Task: estimate the SevenNet-l3i5 (machine-learned potential) result for CaO4Zn3 in P-43m.
Answer: lowest optical phonon frequency at Γ (imaginary shown as negative) 132.7 cm-1

Q: What does r2SCAN+rVV10 give for As3Ba2FMn3 in P4/mmm?
A: The E_form is -1.54 eV per atom.

Q: What does GGA-PBEsol give for body-centered cubic zirconium?
A: The atomic volume is 21.8 Å^3/atom.
Experiment gives Zr (Im-3m) a volume of 23.72 Å³/atom (diffraction).

Task: estimate the a study of an altermagnet's splitting in HSE06 (with r2SCAN's k-mesh correction) result for copper(II) pyrovanadate in Fdd2 (remark: from a coarse k-mesh).
Answer: mean altermagnetic spin-splitting energy calculated with the HSE06 hybrid functional 0.015 eV